First-principles data

Pb3CdSe4 in C2/m, No. 12, +3% biaxial strain in (100), no Poisson relaxation by PBE0@PBE => computed smallest direct gap 2.083 eV
MoAl2 in P6/mmm by DFT (PBEsol) => C33 382.0 GPa, C44 63.16 GPa, polycrystalline Poisson's ratio ν (Hill average) 0.305, polycrystalline longitudinal elastic wave velocity v_l 6.823 km s⁻¹, S-wave velocity of the polycrystalline material 3.614 km s⁻¹, Debye temperature (elastic) 488.9 K
USc2Zr2Pt5 in Cmcm, no spin by r2SCAN meta-GGA => formation energy -1.09 eV/atom
smithsonite (zinc carbonate), P = 10 GPa by DFT (PBE) => cell volume per atom 9.1 Å³/atom [experiment: ZnCO3 (R-3c) at ambient pressure: volume 9.39 Å³/atom (diffraction)]
GaAs grown in a hydrogen ambient (10^−1 bar, 900 °C, anion share 0.7) with Be at a doping level of 10^19.7 cm⁻³ and given a post-growth anneal at 400 °C by HSE (33% exact exchange) defect energies in mass action => log10 hole carrier concentration (cm-3) 19.70, supersaturation expressed as a chemical potential difference -0.105 eV
SiGa in F-43m, No. 216 by PW91 => computed bandgap 0.00 eV
orthorhombic chromium monoboride by r2SCAN meta-GGA => computed bandgap 0.00 eV [experiment: band gap 0 eV (orthorhombic, Bf type, metallic, no gap)]
CsSb4O6I in P6/mmm by HSE06 hybrid DFT => computed bandgap 3.29 eV